DFT results

r2SCAN+rVV10 gives ZrNbTe$_{4}$ in P2/m a spin polarization at E$_{F}$ of 14 %.

r2SCAN with HSE06 band edges predicts that Sb on Ga's site in wurtzite GaN in P63mc (remark: further charges may be stable) has a full width at half maximum of the emission band at room temperature for hole capture at charge +1 of 0.55 eV.

HSE gives K2CdSiTe4 in I-42m a calculated energy band gap of 1.91 eV.

r2SCAN+rVV10 predicts that CsCmTe$_{4}$ in P4/nbm has a calculated SOC-corrected band gap of 0.47 eV.

r2SCAN+rVV10 gives α-SnSe a bulk-to-shear modulus ratio of 1.57, a longitudinal acoustic velocity of 3.06 km/s, a transverse elastic wave velocity v$_{t}$ of 1.80 km/s, a Debye sound velocity v$_{D}$ of 1.99 km/s, a T$_{Debye}$ of 197 K and a minimum lattice thermal conductivity of 0.41 W m-1 K-1. As measured, it has a longitudinal speed of sound of 2717 m/s (α), a transverse speed of sound of 1250 m/s (ultrasonic pulse echo) and a Debye temperature of 210 K (orthorhombic, 80 K).

r2SCAN+rVV10 predicts that Sr$_{2}$Sc$_{2}$Bi$_{2}$P in I4/mmm has a size of the Sc NMR quadrupolar coupling C$_{Q}$ of 49.8 MHz, a highest Sc NQR frequency of 10.6 MHz, a V$_{zz}$ at the Bi nucleus of -4.20 ×10²¹ V/m², a η$_{Q}$(Bi) of 0.00, a size of the Bi NMR quadrupolar coupling C$_{Q}$ of 42.8 MHz and a highest Bi NQR frequency of 7.14 MHz.

r²SCAN predicts that Hf4Rh3Cu in I4/mmm has a G of 43.5 GPa, an E of 120 GPa, a ν of 0.38, a density ρ of 13.1 g/cc, a bulk modulus (K) of 158 GPa and a universal anisotropy index (5G_V/G$_{R}$ + K$_{V}$/K$_{R}$ − 6) of 0.58.

MACE-MPA-0 (machine-learned potential) predicts that the (001) facet of LiGaSi$_{2}$O$_{6}$ in C2/c (film thickness 5.0 Å) has a surface formation energy of 1.22 J/m².

r2SCAN with spin–orbit coupling gives p-type conduction in BaCuAs in P-6m2 (remark: The undoped crystal's own electrons and holes change the coefficient by 10 μV/K or more up to 10¹⁸ per cm³ at 300 K, up to 10¹⁹ at 600 K and up to 10²⁰ at 900 K, and the second set's often at heavier doping and lower temperature too. Those values hang on the gap, and on giving electrons and holes the same relaxation time. r2SCAN usually makes a gap too narrow. HSE06 gives these bands a gap of 0.55 eV) a thermopower at 900 K for a doping level of 1e+18 cm⁻³ of 86 uV/K, a thermopower at 900 K for a doping level of 1e+19 cm⁻³ of 91 uV/K, a thermopower at 900 K for a doping level of 1e+20 cm⁻³ of 124 uV/K and a thermopower at 900 K for a doping level of 1e+21 cm⁻³ of 74 uV/K.

r²SCAN predicts that the (010) facet of CaZn$_{2}$ in Imma has a surface formation energy of 0.97 J/m².

r²SCAN predicts that InTi$_{5}$Se$_{8}$ in C2/m has a net magnetization of 0.28 μB/atom.

r2SCAN+DMFT at 600 K with a fixed double counting, paramagnetic predicts that FeCo$_{6}$ in C2/m has a DMFT spectral gap in the paramagnetic state of 0.0 eV, a highest DMFT-calculated instantaneous local moment along the quantization axis of 2.58 μB and a largest long-time local moment (z component, paramagnetic DMFT) of 2.24 μB.

r²SCAN predicts that Zr$_{3}$Ni$_{3}$Sb$_{4}$ in I-43d has a volume of 18.8 Å3/atom. In experiments on it, the volume is 18.60 Å³/atom (295 K, diffraction).

r2SCAN+rVV10 gives La$_{4}$SiPBr$_{2}$ in P2/m a 5d-projected local density of states at the Fermi level per eV per lanthanum atom of 0.75, a 4f-projected local density of states at the Fermi level per eV per lanthanum atom of 0.10, a 3p-projected local density of states at the Fermi level per eV per silicon atom of 0.091, a 3p-projected local density of states at the Fermi level per eV per phosphorus atom of 0.039 and a 4p-projected local density of states at the Fermi level per eV per bromine atom of 0.045.

HISS predicts that Zr4V2C3 in P31m (on the lattice of Nb4V2C3) has a density of states N(E) averaged over approximately E$_{F}$ ± 0.2 eV of 0.500 states/eV per atom.

r²SCAN predicts that Sr$_{3}$Ag$_{4}$Sn$_{2}$ in C2/m has a worst-axis ρ$_{0λ}$ of 44.6 ×10⁻¹⁶ Ω m².

r²SCAN gives WMoN4 in P21 a maximum local moment m$_{max}$ of 0.40 μB, a saturation magnetization of 0.00 T, an abs((N_↑ − N_↓)/(N_↑ + N_↓)) at E$_{F}$ of 0.00 % and an energy by which FM order is favored over the best competing order of -11 meV per magnetic atom.

r²SCAN gives luzonite Ga$_{0.75}$Al$_{0.25}$As (remark: signs depend on the cell's orientation) a d$_{14}$ of -3.3 pC/N.

r2SCAN+rVV10 shifted to the HSE06 gap predicts that KErSnBr$_{6}$ in P312 has a n(0) of 1.93, a high-frequency relative permittivity of 3.72, a refractive index at a wavelength of 589 nm of 2.00, a long-wavelength Δn of 0.063, a birefringence value (Δn) at λ = 589 nm of 0.078 and a V$_{d}$ of 17.

r2SCAN+rVV10 predicts that Ba$_{2}$BiSb in Amm2 has an intensity reflection coefficient at 450 nm of 43 %, an intensity reflection coefficient at 550 nm of 40 %, an intensity reflection coefficient at 633 nm of 39 % and an intensity reflection coefficient at 650 nm of 38 %.

r²SCAN predicts that Ba$_{2}$Au$_{6}$ZnSn in C2/m has a bare Drude plasma energy of 3.36 eV, a lowest of the three principal unscreened plasma energies of 2.41 eV, a lowest plasmon energy ħω_pl of 9.31 eV, a plasmonic figure of merit −ε′/ε″ at 633 nm of 0.47, a solar absorptance at zero transmittance of 37 % and a T$_{lum}$ (film thickness 10 nm) of 31 %.

r²SCAN gives KNdPdO$_{3}$ in C2/m a specific heat c$_{v}$ at 298 K of 0.376 J g⁻¹ K⁻¹.

r2SCAN+U+rVV10 gives CsNiBr$_{3}$ in P6$_{3}$/mmc an rms vibrational amplitude of cesium in the c direction at 298 K of 0.182 Å, a 298 K rms displacement ⟨u_⊥c²⟩^(1/2) of cesium atoms of 0.151 Å, an rms vibrational amplitude of nickel in the c direction at 298 K of 0.119 Å, a 298 K rms displacement ⟨u_⊥c²⟩^(1/2) of nickel atoms of 0.125 Å, an rms vibrational amplitude of bromine in the c direction at 298 K of 0.135 Å and a 298 K rms displacement ⟨u_⊥c²⟩^(1/2) of bromine atoms of 0.134 Å.

PET-OMAD-S (machine-learned potential) gives ordered InAs$_{0.75}$Sb$_{0.25}$ in R3m (ε$_{biax}$ = -1% in the (0001) plane) a lowest ω$_{opt}$(Γ) (< 0 if imaginary) of 30.00 cm^-1.